Calculated properties

an estimate of Ce³⁺'s light (r²SCAN+U ΔSCF and a learned potential's force constants) run on Ba1 Ca1 Cl2 H4 Sr1 [I4mm, tetragonal] finished: estimated Ce³⁺ Stokes shift = 0.45 eV, estimated PL linewidth of each Ce(III) doublet component at T = 300 K = 362 meV